Simulation summary

crystal  space group  system  method  remark  highest phonon wavenumber at q = 0 (without LO–TO splitting) [cm-1]  expt.
ordered Mg₀.₄Zn₀.₆Se₀.₄Te₀.₆  R3m, no. 160  -  DFT (PBEsol)  without LO-TO splitting  298  -
CaAg2Al  P63/mmc  -  PET-OMAD-S (machine-learned potential)  without LO-TO splitting  245  -
potassium metagallate  P6₃/mmc, no. 194  -  DFT (PBEsol)  without LO-TO splitting  579  -
monoclinic cesium bisulfate  -  -  DFT (r2SCAN)  without LO-TO splitting  2911  -
MoO2  R3m  -  r²SCAN+U+rVV10  without LO-TO splitting  736  MoO2 (monoclinic, P21/c): highest zone-centre phonon 740 cm⁻¹ (film, Raman spectroscopy)
ordered Lu₃Al₀.₅Ga₀.₅N  Fm3̄m, no. 225  on the lattice of Sc6AlGaN2  DFT (PBEsol)  without LO-TO splitting  598  -
ordered Hf₀.₂₅Ti₀.₇₅S₀.₇₅Se₁.₂₅  P3m1, no. 156  -  rVV10  without LO-TO splitting  321  -
chromium hexafluoride  R3̄, no. 148  -  vdW-DF3-opt2  without LO-TO splitting  702  -
ReMoPAs3  Cm  -  PET-OMat-S (machine-learned potential)  without LO-TO splitting  352  -
Zr₄Si₂CN  P3̄m1, no. 164  -2.25% biaxial strain in the (0001) plane  DFT (PBEsol)  without LO-TO splitting  602  -
Sc2InYN4  Cmmm  -  PET-OMat-S (machine-learned potential)  without LO-TO splitting  598  -
CsCu2ICl2  P21/m  -  r²SCAN+rVV10  without LO-TO splitting  242  -